{"formula": "Sr2Cu4AlGe3", "sg": "P-4m2", "xc": "r2SCAN", "ΔHf [eV/atom]": -0.36}
{"formula": "orthorhombic Mg₂MnHf₃Ir₆", "sg": "Immm, No. 71", "xc": "LDA", "remark": "doubtful: it includes the strain energy of another functional's geometry", "ΔHf [eV/atom]": -0.69}
{"formula": "monoclinic Ag₄CaBi₂", "sg": "C2/m, No. 12", "xc": "PET-MAD-S 1.6 (machine-learned potential)", "ΔHf [eV/atom]": -0.21}
{"formula": "TaV3C", "sg": "Pnma", "xc": "r2SCAN", "ΔHf [eV/atom]": -0.37}
{"formula": "triclinic CaLaFeWO₆", "sg": "P1, No. 1", "xc": "r2SCAN+U", "ΔHf [eV/atom]": -2.76}
{"formula": "cubic CaCd₃", "sg": "Pm3̄m, No. 221", "xc": "LDA", "ΔHf [eV/atom]": -0.26, "experiment": "CaCd3 (phase not stated): formation enthalpy = -126 kJ/mol"}
{"formula": "rhombohedral Y₂Fe₁₇", "xc": "r2SCAN", "ΔHf [eV/atom]": 0.00}
{"formula": "orthorhombic HfNbNi", "sg": "Ima2, No. 46", "xc": "SevenNet-0 (machine-learned potential)", "ΔHf [eV/atom]": -0.27}
{"formula": "triclinic BaBiCuF₇", "sg": "P1, No. 1", "xc": "r2SCAN", "ΔHf [eV/atom]": -2.84}
{"formula": "Ba4As2S", "sg": "Fd-3m", "xc": "WC", "remark": "doubtful: it includes the strain energy of another functional's geometry", "ΔHf [eV/atom]": -1.29}
{"formula": "KRu2O8", "sg": "C2/m", "xc": "r2SCAN", "ΔHf [eV/atom]": -0.95}
{"formula": "3R-AgCrO₂", "xc": "r2SCAN+U", "ΔHf [eV/atom]": -1.65}
{"formula": "triclinic Cu₅Au₂Ga₂", "sg": "P1̄, No. 2", "xc": "r2SCAN", "ΔHf [eV/atom]": -0.03}
{"formula": "orthorhombic Sr₂PbO₄", "sg": "Cmce, No. 64", "xc": "TM", "ΔHf [eV/atom]": -2.14, "experiment": "Sr2PbO4 (Pbam): formation enthalpy = -1565 kJ/mol, or -2.317 eV/atom (powder, 298.15 K, isoperibol solution calorimetry in 6M HCl)"}
{"formula": "PbCd4Te2Se3", "sg": "Cm", "xc": "GAM", "ΔHf [eV/atom]": -0.43}
{"formula": "Mg2NiZn2", "sg": "C2/c", "xc": "r2SCAN", "ΔHf [eV/atom]": -0.13}
{"formula": "Sc2CuAl", "sg": "P4/mmm", "xc": "r2SCAN+rVV10", "ΔHf [eV/atom]": -0.38}
{"formula": "orthorhombic HfCo₂SiC", "sg": "Cmcm, No. 63", "xc": "r2SCAN", "ΔHf [eV/atom]": -0.50}
{"formula": "tetragonal ZnInGaSnP₄", "sg": "I4̄, No. 82", "xc": "HSE06+D3", "ΔHf [eV/atom]": -0.32}
{"formula": "cubic AgInVF₆", "sg": "F4̄3m, No. 216", "xc": "r2SCAN", "ΔHf [eV/atom]": -2.39}
{"formula": "tetragonal Ba₂Au₄Zn₃Ge", "sg": "P4̄m2, No. 115", "xc": "r2SCAN", "ΔHf [eV/atom]": -0.55}
{"formula": "orthorhombic Nb₅O₇", "sg": "Pmm2, No. 25", "xc": "r2SCAN", "ΔHf [eV/atom]": -2.43}
{"formula": "orthorhombic SmZrO₂N", "sg": "Pmn2₁, No. 31", "xc": "r2SCAN", "ΔHf [eV/atom]": -3.05}
{"formula": "NiTeSe5", "sg": "P21", "xc": "r2SCAN+rVV10", "ΔHf [eV/atom]": -0.10}
{"formula": "hexagonal LaNi₂Pt₃", "sg": "P6/mmm, No. 191", "xc": "r2SCAN", "ΔHf [eV/atom]": -0.71}
{"formula": "monoclinic K₂Zn(NH₂)₄", "sg": "P2₁/c, No. 14", "xc": "r2SCAN", "ΔHf [eV/atom]": -0.41}
{"formula": "C24H10Br2F8N4", "sg": "P-1", "xc": "r2SCAN+rVV10", "ΔHf [eV/atom]": -0.23}
{"formula": "monoclinic Li₂Fe(CO₃)₂", "sg": "P2₁/c, No. 14", "xc": "r2SCAN+U", "ΔHf [eV/atom]": -1.82}
{"formula": "tetragonal La₂Co₃IrSi₄", "sg": "P4̄m2, No. 115", "xc": "r2SCAN", "ΔHf [eV/atom]": -0.77}
{"formula": "SrCaCdAsSb", "sg": "Cmc21", "xc": "WC", "remark": "doubtful: it includes the strain energy of another functional's geometry", "ΔHf [eV/atom]": -0.92}
{"formula": "trigonal Sc₃Au₂Cu", "sg": "P3̄m1, No. 164", "xc": "PET-OMAD-S (machine-learned potential)", "ΔHf [eV/atom]": -0.65}
{"formula": "triclinic HAsO₃", "sg": "P1, No. 1", "xc": "r2SCAN+D4", "ΔHf [eV/atom]": -1.18}